Simulation summary

SiS2 in P3221
functional: PET-OMAD-S (machine-learned potential)
elastic constant C44: 26.56 GPa
Poisson's ratio (Hill average): 0.270
longitudinal speed of sound in a polycrystal: 4.995 km/s
transverse speed of sound in a polycrystal: 2.803 km/s
elastic Debye temperature: 336.8 K

Mo2AsN in P-6m2
functional: PET-OMAD-S (machine-learned potential)
elastic constant C44: 121.2 GPa
Poisson's ratio (Hill average): 0.293
longitudinal speed of sound in a polycrystal: 6.716 km/s
transverse speed of sound in a polycrystal: 3.635 km/s
elastic Debye temperature: 518.7 K

defect chalcopyrite CdGa2Te4 in I-4
functional: PET-OMAD-S (machine-learned potential)
elastic constant C44: 26.03 GPa
highest zone-centre vibration of the computed cell: 216.4 cm⁻¹
Poisson's ratio (Hill average): 0.246
longitudinal speed of sound in a polycrystal: 3.018 km/s
transverse speed of sound in a polycrystal: 1.751 km/s
elastic Debye temperature: 183.5 K

wurtzite HgTe, on the lattice of CdTe
functional: PBEsol
elastic constant C44: 11.36 GPa
Poisson's ratio (Hill average): 0.362
longitudinal speed of sound in a polycrystal: 2.790 km/s
transverse speed of sound in a polycrystal: 1.298 km/s
elastic Debye temperature: 134.0 K
expt.: unstrained HgTe (F-43m): Poisson's ratio 0.344 (isotropic average of measured elastic constants), longitudinal speed of sound 2.76 km/s (298 K), Debye temperature 142.8 K (from elastic constants, limit T to 0 K)